Experimentally, Zr2Ru3Si4 (C2/c) has a Sommerfeld coefficient of 13.14 mJ/(mol K²) (with about 10% of impurities by volume, from 6 to 10 K, from the heat capacity, on a polycrystal).
Task: estimate the r2SCAN meta-GGA result for monoclinic Zr2Ru3Si4 (C2/c, monoclinic).
Answer: E_hull 0.0 meV per atom, E_coh per atom 6.35 eV per atom, density of states at the Fermi energy 0.31 per eV per atom, Sommerfeld constant without mass enhancement 6.57 mJ/(mol K²) and calculated density 7.44 g/cm3

Q: What does r2SCAN meta-GGA give for LaRhIrGa2 (I-4m2)?
A: The E_hull is 0.0 meV per atom, the E_coh per atom is 5.30 eV per atom, the density of states at the Fermi energy is 0.42 per eV per atom, the Sommerfeld constant without mass enhancement is 5.00 mJ/(mol K²), the calculated density is 10.12 g/cm3 and the formation energy per atom including spin-orbit coupling is -0.858 eV per atom.

Q: What does r2SCAN meta-GGA give for orthorhombic YFe4B2 (Cmmm, orthorhombic)?
A: The E_hull is 111 meV per atom, the E_coh per atom is 5.19 eV per atom, the density of states at the Fermi energy is 0.34 per eV per atom, the Sommerfeld constant without mass enhancement is 5.60 mJ/(mol K²) and the calculated density is 6.73 g/cm3.

Q: What does r2SCAN meta-GGA give for hexagonal Ta2RhAl3 (P63/mmc, hexagonal)?
A: The E_hull is 0.0 meV per atom, the E_coh per atom is 5.98 eV per atom, the density of states at the Fermi energy is 0.56 per eV per atom, the Sommerfeld constant without mass enhancement is 7.98 mJ/(mol K²), the calculated density is 9.93 g/cm3 and the formation energy per atom including spin-orbit coupling is -0.629 eV per atom.

Q: What does r2SCAN meta-GGA give for Ba17Ca12 (I-43m)?
A: The E_hull is 18 meV per atom, the E_coh per atom is 2.04 eV per atom, the density of states at the Fermi energy is 0.85 per eV per atom, the Sommerfeld constant without mass enhancement is 58.3 mJ/(mol K²) and the calculated density is 2.78 g/cm3.

Task: estimate the r2SCAN meta-GGA result for orthorhombic Pd4BiSe (Imma, orthorhombic).
Answer: E_hull 75 meV per atom, E_coh per atom 3.75 eV per atom, density of states at the Fermi energy 0.38 per eV per atom, Sommerfeld constant without mass enhancement 5.34 mJ/(mol K²), calculated density 11.06 g/cm3 and formation energy per atom including spin-orbit coupling -0.182 eV per atom

Task: estimate the r2SCAN meta-GGA result for CoPd2S2 (Ibam).
Answer: E_hull 111 meV per atom, E_coh per atom 4.06 eV per atom, density of states at the Fermi energy 0.48 per eV per atom, Sommerfeld constant without mass enhancement 5.65 mJ/(mol K²) and calculated density 7.80 g/cm3

Q: What does r2SCAN meta-GGA give for PrCr4Al8 (I4/mmm)?
A: The E_hull is 7 meV per atom, the density of states at the Fermi energy is 0.27 per eV per atom, the Sommerfeld constant without mass enhancement is 8.3 mJ/(mol K²), the calculated density is 4.33 g/cm3 and the net moment of the non-4f electrons is 0.00 μB per formula unit.

Task: estimate the r2SCAN meta-GGA result for tetragonal ScCuAl5 (P4/mmm, tetragonal).
Answer: E_hull 54 meV per atom, E_coh per atom 4.01 eV per atom, density of states at the Fermi energy 0.28 per eV per atom, Sommerfeld constant without mass enhancement 4.55 mJ/(mol K²) and calculated density 3.49 g/cm3

Task: estimate the r2SCAN meta-GGA result for orthorhombic BaCa2Si6 (Immm, orthorhombic).
Answer: E_hull 109 meV per atom, E_coh per atom 4.13 eV per atom, density of states at the Fermi energy 0.15 per eV per atom, Sommerfeld constant without mass enhancement 3.24 mJ/(mol K²) and calculated density 3.04 g/cm3

Task: estimate the r2SCAN meta-GGA result for Au2In (I4/mmm).
Answer: E_hull 11 meV per atom, E_coh per atom 3.26 eV per atom, density of states at the Fermi energy 0.30 per eV per atom, Sommerfeld constant without mass enhancement 2.13 mJ/(mol K²), calculated density 14.5 g/cm3 and formation energy per atom including spin-orbit coupling -0.174 eV per atom

Task: estimate the r²SCAN+rVV10 result for CaLa4S5 (I4/m).
Answer: E_hull 30 meV per atom, E_coh per atom 5.89 eV per atom, density of states at the Fermi energy 0.44 per eV per atom, Sommerfeld constant without mass enhancement 10.3 mJ/(mol K²) and calculated density 5.06 g/cm3

Task: estimate the r2SCAN meta-GGA result for Ti3MnB4 (Pmmm).
Answer: E_hull 17 meV per atom, E_coh per atom 6.12 eV per atom, density of states at the Fermi energy 0.25 per eV per atom, Sommerfeld constant without mass enhancement 4.80 mJ/(mol K²) and calculated density 5.16 g/cm3

Task: estimate the r²SCAN+U result for rhombohedral Ag7NiF12 (R-3, rhombohedral).
Answer: E_hull 93 meV per atom, density of states at the Fermi energy 0.29 per eV per atom, Sommerfeld constant without mass enhancement 13.8 mJ/(mol K²) and calculated density 4.25 g/cm3

Q: What does r2SCAN meta-GGA give for ZrZn2Sb (I-4m2)?
A: The E_hull is 86 meV per atom, the E_coh per atom is 3.14 eV per atom, the density of states at the Fermi energy is 0.34 per eV per atom, the Sommerfeld constant without mass enhancement is 3.16 mJ/(mol K²), the calculated density is 7.69 g/cm3 and the formation energy per atom including spin-orbit coupling is -0.349 eV per atom.

Q: What does r2SCAN meta-GGA give for La2Co2SnSi (P4mm)?
A: The E_hull is 133 meV per atom, the E_coh per atom is 4.72 eV per atom, the density of states at the Fermi energy is 0.55 per eV per atom, the Sommerfeld constant without mass enhancement is 7.80 mJ/(mol K²), the calculated density is 6.68 g/cm3 and the formation energy per atom including spin-orbit coupling is -0.519 eV per atom.